{"compound": "Nb2PtS6", "space_group": "C2/m", "method": "r2SCAN+rVV10", "energy above the hull (EAH) [meV per atom]": 1, "energy of cohesion [eV atom⁻¹]": 5.22, "DOS(EF) [per eV per atom]": 0.13, "unrenormalised electronic heat capacity coefficient [mJ/(mol K²)]": 2.70, "ρ [g/cm3]": 5.44, "formation energy per atom including spin-orbit coupling [eV atom⁻¹]": -0.980}
{"compound": "CdSnSbAs", "space_group": "R3m", "method": "r2SCAN+rVV10", "energy above the hull (EAH) [meV per atom]": 22, "energy of cohesion [eV atom⁻¹]": 2.76, "DOS(EF) [per eV per atom]": 0.018, "unrenormalised electronic heat capacity coefficient [mJ/(mol K²)]": 0.16, "ρ [g/cm3]": 5.71, "formation energy per atom including spin-orbit coupling [eV atom⁻¹]": -0.095}
{"compound": "AgAu2Al2", "space_group": "P4/mbm", "method": "r2SCAN meta-GGA", "energy above the hull (EAH) [meV per atom]": 112, "energy of cohesion [eV atom⁻¹]": 3.60, "DOS(EF) [per eV per atom]": 0.28, "unrenormalised electronic heat capacity coefficient [mJ/(mol K²)]": 3.25, "ρ [g/cm3]": 10.89, "formation energy per atom including spin-orbit coupling [eV atom⁻¹]": -0.242}
{"compound": "a-As29Ge16Si13Te42", "method": "r2SCAN+rVV10", "remark": "a learned potential made the glass", "vibrational entropy (300 K) [k_B per atom]": 4.91, "phonon zero-point energy [meV per atom]": 27.9}
{"compound": "a-S40Si46Te14", "method": "r2SCAN+rVV10", "remark": "a learned potential made the glass", "vibrational entropy (300 K) [k_B per atom]": 3.32, "phonon zero-point energy [meV per atom]": 50.7}
{"compound": "tetragonal TlSe", "method": "r2SCAN+rVV10", "50 K vibrational entropy [J/(mol K)]": 27.6, "100 K vibrational entropy [J/(mol K)]": 53.4, "200 K vibrational entropy [J/(mol K)]": 85.0, "298 K vibrational entropy [J/(mol K)]": 104.2, "600 K vibrational entropy [J/(mol K)]": 138.8, "1000 K vibrational entropy [J/(mol K)]": 164.2, "experimental value": "standard entropy 102.9 J/(mol K) (tetragonal, 298 K)"}
{"compound": "Co2Si3", "space_group": "P-4c2", "method": "r2SCAN meta-GGA", "energy above the hull (EAH) [meV per atom]": 264, "energy of cohesion [eV atom⁻¹]": 4.86, "DOS(EF) [per eV per atom]": 0.50, "unrenormalised electronic heat capacity coefficient [mJ/(mol K²)]": 5.90, "ρ [g/cm3]": 5.63}
{"compound": "TiV4Al", "space_group": "Cmmm", "method": "r2SCAN meta-GGA", "energy above the hull (EAH) [meV per atom]": 62, "energy of cohesion [eV atom⁻¹]": 4.62, "DOS(EF) [per eV per atom]": 0.75, "unrenormalised electronic heat capacity coefficient [mJ/(mol K²)]": 10.68, "ρ [g/cm3]": 5.21}
{"compound": "HfZrNiP", "space_group": "P21/m", "method": "r2SCAN meta-GGA", "energy above the hull (EAH) [meV per atom]": 29, "energy of cohesion [eV atom⁻¹]": 6.07, "DOS(EF) [per eV per atom]": 0.64, "unrenormalised electronic heat capacity coefficient [mJ/(mol K²)]": 6.04, "ρ [g/cm3]": 9.11, "formation energy per atom including spin-orbit coupling [eV atom⁻¹]": -1.046}
{"compound": "Cu3CrS4", "space_group": "I-42m", "method": "r2SCAN meta-GGA", "energy above the hull (EAH) [meV per atom]": 55, "energy of cohesion [eV atom⁻¹]": 3.86, "DOS(EF) [per eV per atom]": 0.45, "unrenormalised electronic heat capacity coefficient [mJ/(mol K²)]": 8.48, "ρ [g/cm3]": 4.38}
{"compound": "Ba2LaAlS5", "space_group": "Cmc21", "method": "r2SCAN+rVV10", "50 K vibrational entropy [J/(mol K)]": 36.0, "100 K vibrational entropy [J/(mol K)]": 104.4, "200 K vibrational entropy [J/(mol K)]": 218.7, "298 K vibrational entropy [J/(mol K)]": 297.9, "600 K vibrational entropy [J/(mol K)]": 448.2, "1000 K vibrational entropy [J/(mol K)]": 560.7}
{"compound": "Ni2HfGa", "space_group": "P63/mmc", "method": "r2SCAN meta-GGA", "energy above the hull (EAH) [meV per atom]": 0.0, "energy of cohesion [eV atom⁻¹]": 5.24, "DOS(EF) [per eV per atom]": 0.56, "unrenormalised electronic heat capacity coefficient [mJ/(mol K²)]": 5.28, "ρ [g/cm3]": 10.75, "formation energy per atom including spin-orbit coupling [eV atom⁻¹]": -0.612}
{"compound": "Sc2MgPd4In", "space_group": "P4/mmm", "method": "r2SCAN meta-GGA", "energy above the hull (EAH) [meV per atom]": 4, "energy of cohesion [eV atom⁻¹]": 4.42, "DOS(EF) [per eV per atom]": 0.53, "unrenormalised electronic heat capacity coefficient [mJ/(mol K²)]": 10.00, "ρ [g/cm3]": 7.93}
{"compound": "a-Si0.5Al0.32Hf0.18OxNy (N/(N+O) = 0.5)", "method": "r2SCAN+rVV10", "remark": "a learned potential made the glass", "vibrational entropy (300 K) [k_B per atom]": 1.64, "phonon zero-point energy [meV per atom]": 96.5}
{"compound": "CaTa2O3(PO4)2", "space_group": "C2/c", "method": "r2SCAN meta-GGA", "50 K vibrational entropy [J/(mol K)]": 18, "100 K vibrational entropy [J/(mol K)]": 69, "200 K vibrational entropy [J/(mol K)]": 181, "298 K vibrational entropy [J/(mol K)]": 277, "600 K vibrational entropy [J/(mol K)]": 498, "1000 K vibrational entropy [J/(mol K)]": 685}
{"compound": "ThRu2GeSi", "space_group": "I4mm", "method": "r2SCAN meta-GGA", "energy above the hull (EAH) [meV per atom]": 0.0, "energy of cohesion [eV atom⁻¹]": 6.29, "DOS(EF) [per eV per atom]": 0.45, "unrenormalised electronic heat capacity coefficient [mJ/(mol K²)]": 5.25, "ρ [g/cm3]": 10.02, "formation energy per atom including spin-orbit coupling [eV atom⁻¹]": -0.876}
{"compound": "Sr2RhSi3", "space_group": "Fmmm", "method": "r2SCAN meta-GGA", "energy above the hull (EAH) [meV per atom]": 55, "energy of cohesion [eV atom⁻¹]": 4.48, "DOS(EF) [per eV per atom]": 0.50, "unrenormalised electronic heat capacity coefficient [mJ/(mol K²)]": 7.14, "ρ [g/cm3]": 4.35}
{"compound": "YCu2Al", "space_group": "P63/mmc", "method": "r2SCAN meta-GGA", "energy above the hull (EAH) [meV per atom]": 16, "energy of cohesion [eV atom⁻¹]": 4.27, "DOS(EF) [per eV per atom]": 0.56, "unrenormalised electronic heat capacity coefficient [mJ/(mol K²)]": 5.28, "ρ [g/cm3]": 5.83}
{"compound": "Hf4C3As", "space_group": "P63/mmc", "method": "r2SCAN meta-GGA", "energy above the hull (EAH) [meV per atom]": 0.0, "energy of cohesion [eV atom⁻¹]": 7.50, "DOS(EF) [per eV per atom]": 0.20, "unrenormalised electronic heat capacity coefficient [mJ/(mol K²)]": 3.76, "ρ [g/cm3]": 12.13, "formation energy per atom including spin-orbit coupling [eV atom⁻¹]": -1.107}
{"compound": "Gd4GeI6", "space_group": "C2/c", "method": "r2SCAN+rVV10", "energy above the hull (EAH) [meV per atom]": 0.0, "energy of cohesion [eV atom⁻¹]": 4.19, "DOS(EF) [per eV per atom]": 0.11, "unrenormalised electronic heat capacity coefficient [mJ/(mol K²)]": 2.9, "ρ [g/cm3]": 6.19}
{"compound": "Ag3SiTe4", "space_group": "I-42m", "method": "r2SCAN+rVV10", "energy above the hull (EAH) [meV per atom]": 30, "energy of cohesion [eV atom⁻¹]": 3.09, "DOS(EF) [per eV per atom]": 0.74, "unrenormalised electronic heat capacity coefficient [mJ/(mol K²)]": 13.92, "ρ [g/cm3]": 5.97, "formation energy per atom including spin-orbit coupling [eV atom⁻¹]": -0.046}
{"compound": "Ti3Au4In", "space_group": "P4/mmm", "method": "r2SCAN meta-GGA", "energy above the hull (EAH) [meV per atom]": 62, "energy of cohesion [eV atom⁻¹]": 4.15, "DOS(EF) [per eV per atom]": 0.64, "unrenormalised electronic heat capacity coefficient [mJ/(mol K²)]": 12.00, "ρ [g/cm3]": 12.32, "formation energy per atom including spin-orbit coupling [eV atom⁻¹]": -0.412}
{"compound": "La3CrWO6S3", "space_group": "P63/m", "method": "r2SCAN meta-GGA", "isochoric heat capacity CV at T = 50 K [J/(mol K)]": 56, "isochoric heat capacity CV at T = 100 K [J/(mol K)]": 140, "isochoric heat capacity CV at T = 200 K [J/(mol K)]": 241, "isochoric heat capacity CV at T = 298 K [J/(mol K)]": 287, "isochoric heat capacity CV at T = 600 K [J/(mol K)]": 330, "isochoric heat capacity CV at T = 1000 K [J/(mol K)]": 342}
{"compound": "B2 FeSi", "method": "DFT (PBEsol)", "linear CTE α_avg (300 K) [ppm/°C]": 8.990, "thermodynamic Grüneisen parameter γth at 300 K": 2.048, "isobaric heat capacity at 300 K [J/(mol K)]": 42.88, "standard entropy at 298.15 K [J/(mol K)]": 38.82, "experimental value": "FeSi (P213): linear thermal expansion coefficient 15.7 10⁻⁶/K (polycrystal, 273 K, dilatometry), heat capacity 48.18 J/(mol K) (single crystal, 297.99 K, adiabatic calorimetry), standard entropy 46.02 J/(mol K)"}
{"compound": "HfPd5Al", "space_group": "P4/mmm", "method": "r2SCAN meta-GGA", "energy above the hull (EAH) [meV per atom]": 43, "energy of cohesion [eV atom⁻¹]": 5.17, "DOS(EF) [per eV per atom]": 0.17, "unrenormalised electronic heat capacity coefficient [mJ/(mol K²)]": 2.87, "ρ [g/cm3]": 11.01, "formation energy per atom including spin-orbit coupling [eV atom⁻¹]": -0.813}
{"compound": "Ba2Pt6GaSi", "space_group": "R-3m", "method": "r2SCAN meta-GGA", "energy above the hull (EAH) [meV per atom]": 32, "energy of cohesion [eV atom⁻¹]": 5.42, "DOS(EF) [per eV per atom]": 0.52, "unrenormalised electronic heat capacity coefficient [mJ/(mol K²)]": 12.2, "ρ [g/cm3]": 12, "formation energy per atom including spin-orbit coupling [eV atom⁻¹]": -0.818}
{"compound": "InGa2SnS6", "space_group": "C2/c", "method": "r2SCAN meta-GGA", "energy above the hull (EAH) [meV per atom]": 86, "energy of cohesion [eV atom⁻¹]": 3.55, "DOS(EF) [per eV per atom]": 0.22, "unrenormalised electronic heat capacity coefficient [mJ/(mol K²)]": 5.1, "ρ [g/cm3]": 4.20, "formation energy per atom including spin-orbit coupling [eV atom⁻¹]": -0.643}
{"compound": "Hf4AuGaN2", "space_group": "P-6m2", "method": "r2SCAN meta-GGA", "energy above the hull (EAH) [meV per atom]": 65, "energy of cohesion [eV atom⁻¹]": 6.36, "DOS(EF) [per eV per atom]": 0.31, "unrenormalised electronic heat capacity coefficient [mJ/(mol K²)]": 5.92, "ρ [g/cm3]": 13.4, "formation energy per atom including spin-orbit coupling [eV atom⁻¹]": -1.211}
{"compound": "perovskite CaCrO3", "method": "r2SCAN+U", "isochoric heat capacity CV at T = 50 K [J/(mol K)]": 8.0, "isochoric heat capacity CV at T = 100 K [J/(mol K)]": 33.0, "isochoric heat capacity CV at T = 200 K [J/(mol K)]": 74.5, "isochoric heat capacity CV at T = 298 K [J/(mol K)]": 95.5, "isochoric heat capacity CV at T = 600 K [J/(mol K)]": 116.0, "isochoric heat capacity CV at T = 1000 K [J/(mol K)]": 121.5}
{"compound": "MgIn", "space_group": "P4/mmm", "method": "r2SCAN meta-GGA", "energy above the hull (EAH) [meV per atom]": 0.0, "energy of cohesion [eV atom⁻¹]": 2.19, "DOS(EF) [per eV per atom]": 0.35, "unrenormalised electronic heat capacity coefficient [mJ/(mol K²)]": 1.68, "ρ [g/cm3]": 5.09}
{"compound": "NiTa2H12", "space_group": "P-1", "method": "PBEsol+DMFT", "γel [mJ/(mol K²)]": 4.51}
{"compound": "CaLaNiZn", "space_group": "Amm2", "method": "r2SCAN meta-GGA", "energy above the hull (EAH) [meV per atom]": 41, "energy of cohesion [eV atom⁻¹]": 3.27, "DOS(EF) [per eV per atom]": 0.59, "unrenormalised electronic heat capacity coefficient [mJ/(mol K²)]": 5.60, "ρ [g/cm3]": 5.16}